compound & space group & system & functional & remark & result & measured \\
\hline
Ga$_2$MgN$_4$Sn & Pmn2$_1$, No. 31 & - & r2SCAN, harmonic & - & upper-to-lower edge frequency ratio of the lowest phonon band gap (r2SCAN, 1 if no gap) 1.07; ZPVE (r²SCAN) 75.3 meV atom⁻¹; r²SCAN-calculated S$_{vib}$ at 298 K 133.6 J/(mol K) & - \\
Ca5SnSe6 & C2/m & - & r2SCAN+rVV10 & - & vibrational entropy at 50 K 48 J/(mol K); vibrational entropy at 100 K 158 J/(mol K); vibrational entropy at 200 K 329 J/(mol K); vibrational entropy at 298 K 442 J/(mol K); vibrational entropy at 600 K 646 J/(mol K); vibrational entropy at 1000 K 797 J/(mol K) & - \\
Mg$_3$Pt$_{12}$Sb & P4/mmm, No. 123 & - & r2SCAN & - & E above hull 20 meV atom⁻¹; E$_{coh}$ 5.27 eV/atom; D(E$_F$) 0.74 per eV per atom; γ$_{band}$ 27.8 mJ/(mol K²); density 16.98 g/cc; formation enthalpy with spin-orbit coupling -0.497 eV/atom & - \\
FeGeTa(010) surface & Pnma, No. 62 & slab thickness = 3.8 Å & PBEsol+DMFT & - & γ 12.657 mJ/(mol K²) & - \\
amorphous Al39Zn35In26 oxide & - & - & r2SCAN+rVV10 & a learned potential made the glass & lattice vibrational entropy at room temperature 2.30 k_B per atom; zero-point vibrational energy (ZPVE) 72.1 meV atom⁻¹ & - \\
double perovskite InO$_6$SbSr$_2$ & - & - & r2SCAN & - & C$_v$(50 K) 37 J/(mol K); C$_v$(100 K) 97 J/(mol K); C$_v$(200 K) 168 J/(mol K); C$_v$(298 K) 201 J/(mol K); C$_v$(600 K) 235 J/(mol K); C$_v$(1000 K) 244 J/(mol K) & - \\
ScAgSn & P-62m & - & r2SCAN, harmonic, at constant volume & - & harmonic heat capacity at 298 K by r2SCAN 72.0 J/(mol K) & - \\
Al$_3$Co$_4$Ti & I4/mmm, No. 139 & under an applied pressure of 3 GPa & PBEsol+DMFT & - & γ 25.536 mJ/(mol K²) & - \\
Al$_3$RuSi$_2$Y$_3$ & P$\bar{6}$2m, No. 189 & - & PBEsol+DMFT & - & γ 8.388 mJ/(mol K²) & - \\
V4AlSe8 & F-43m & - & PBEsol+DMFT & - & γ 69.36 mJ/(mol K²) & - \\
La$_4$O & Pm$\bar{3}$m, No. 221 & - & r2SCAN & - & lowest zone-center optical phonon frequency (negative if imaginary) 69.36 cm⁻¹; average linear CTE at room temperature 13.10 ppm/°C; Grüneisen parameter at room temperature 1.267; isobaric heat capacity C$_p$ at room temperature 126.25 J/(mol K); entropy at 298.15 K 235.55 J/(mol K) & - \\
HfO2 & Pbca & - & r2SCAN & - & C$_v$(50 K) 8.1 J/(mol K); C$_v$(100 K) 22.5 J/(mol K); C$_v$(200 K) 44.1 J/(mol K); C$_v$(298 K) 56.4 J/(mol K); C$_v$(600 K) 69.0 J/(mol K); C$_v$(1000 K) 72.6 J/(mol K) & HfO2 (phase not stated): heat capacity = 59.9 J/(mol K) (296.34 K) \\
Cu$_5$GeP & P4/mmm, No. 123 & - & r2SCAN & - & E above hull 34 meV atom⁻¹; E$_{coh}$ 3.84 eV/atom; D(E$_F$) 0.26 per eV per atom; γ$_{band}$ 4.27 mJ/(mol K²); density 7.77 g/cc & - \\
ferroelectric LN (LiNbO3) & R3c, No. 161 & - & r2SCAN & - & volume V at room temperature 10.77 Å³ per atom; ρ(300 K) 4.56 g/cc; static bulk modulus B$_0$ 116 GPa; 0 K bulk modulus 110 GPa; 300 K bulk modulus 107 GPa; heat capacity C$_p$ at room temperature 96.5 J/(mol K) & volume = 10.62 Å³/atom (293 K, diffraction), density = 4644 kg/m³ (single crystal, 277 K), bulk modulus = 117.38 GPa (trigonal, single crystal, 298 K, Hill average of single-crystal constants, adiabatic, ultrasonic pulse), heat capacity = 93 J/(mol K) (single crystal, congruent composition) \\
PdSn with Ni on 5 of 12 Pd sites and Bi on 6 of 12 Sn sites & - & - & r2SCAN & it fails the test of stability & relative volume change upon formation from the pure elements -11.7 %; enthalpy of formation from the elements -0.285 eV/atom; energy relative to competing phases 0.046 eV/atom & - \\
Ba$_2$O$_6$SnY & Fm$\bar{3}$m, No. 225 & - & r2SCAN & - & E above hull 59 meV atom⁻¹; E$_{coh}$ 5.60 eV/atom; D(E$_F$) 0.52 per eV per atom; γ$_{band}$ 12.2 mJ/(mol K²); density 6.16 g/cc; formation enthalpy with spin-orbit coupling -2.751 eV/atom & - \\
Ga$_3$Pd$_2$RhY$_3$ & P$\bar{6}$2m, No. 189 & - & PBEsol+DMFT & - & γ 16.020 mJ/(mol K²) & - \\
RuV$_5$ & Cmmm, No. 65 & - & r2SCAN & - & E above hull 10 meV atom⁻¹; E$_{coh}$ 5.19 eV/atom; D(E$_F$) 0.96 per eV per atom; γ$_{band}$ 13.56 mJ/(mol K²); density 7.48 g/cc & - \\
B11 AuTi & - & (001) plane strained biaxially by -1% & PBEsol+DMFT & - & γ 2.890 mJ/(mol K²) & - \\
Ba3Ga2Sn4 & C2/m & - & r2SCAN & - & E above hull 14 meV atom⁻¹; E$_{coh}$ 3.43 eV/atom; D(E$_F$) 0.50 per eV per atom; γ$_{band}$ 10.53 mJ/(mol K²); density 5.70 g/cc; formation enthalpy with spin-orbit coupling -0.668 eV/atom & - \\
Fe3O4 & Cmcm & - & r2SCAN+U & - & C$_v$(50 K) 16.8 J/(mol K); C$_v$(100 K) 53.2 J/(mol K); C$_v$(200 K) 111.3 J/(mol K); C$_v$(298 K) 139.3 J/(mol K); C$_v$(600 K) 164.5 J/(mol K); C$_v$(1000 K) 170.8 J/(mol K) & Fe3O4 (Fd-3m): heat capacity = 150.8 J/(mol K) (298 K) \\
Sc2TiIn & Cmcm & - & r2SCAN & - & E above hull 24 meV atom⁻¹; E$_{coh}$ 4.12 eV/atom; D(E$_F$) 0.55 per eV per atom; γ$_{band}$ 5.20 mJ/(mol K²); density 4.81 g/cc & - \\
Ag$_5$MgZn & P4/mmm, No. 123 & - & r2SCAN & - & E above hull 84 meV atom⁻¹; E$_{coh}$ 2.51 eV/atom; D(E$_F$) 0.30 per eV per atom; γ$_{band}$ 4.97 mJ/(mol K²); density 8.34 g/cc & - \\
NbNi$_2$Sb & P6$_3$/mmc, No. 194 & - & r2SCAN & - & E above hull 86 meV atom⁻¹; E$_{coh}$ 4.82 eV/atom; D(E$_F$) 0.24 per eV per atom; γ$_{band}$ 2.24 mJ/(mol K²); density 9.25 g/cc; formation enthalpy with spin-orbit coupling -0.249 eV/atom & - \\